First-principles data

RbCaAs in No. 129 by PBEsol => frequency of the lowest Γ-point optical mode (negative values denote imaginary frequencies) 46.06 1/cm, average lattice thermal conductivity at 300 K 1.470 W m⁻¹ K⁻¹, phonon thermal conductivity perpendicular to the c-axis at 300 K 1.782 W m⁻¹ K⁻¹, lattice thermal conductivity parallel to c (300 K) 0.846 W m⁻¹ K⁻¹, mean phonon thermal conductivity κph at 300 K, excluding phonon-isotope scattering 1.485 W m⁻¹ K⁻¹
TiWVC in No. 186 by PBEsol => frequency of the lowest Γ-point optical mode (negative values denote imaginary frequencies) -81.61 1/cm
wurtzite boron phosphide, +2% (0001) biaxial strain by PBEsol => frequency of the lowest Γ-point optical mode (negative values denote imaginary frequencies) 207.5 1/cm, average lattice thermal conductivity at 300 K 325.8 W m⁻¹ K⁻¹, phonon thermal conductivity perpendicular to the c-axis at 300 K 338.0 W m⁻¹ K⁻¹, lattice thermal conductivity parallel to c (300 K) 301.4 W m⁻¹ K⁻¹, mean phonon thermal conductivity κph at 300 K, excluding phonon-isotope scattering 349.7 W m⁻¹ K⁻¹ [measured: unstrained BP (F-43m): thermal conductivity = 490 W/(m K) (295 K, time-domain thermoreflectance); unstrained BP (cubic, F-43m): thermal conductivity = 500 W/(m K) (298 K); unstrained BP (zincblende, F-43m): thermal conductivity = 4.6 W/(cm K)]
In2AlAsSb2 in No. 119 by PBEsol => frequency of the lowest Γ-point optical mode (negative values denote imaginary frequencies) 45.26 1/cm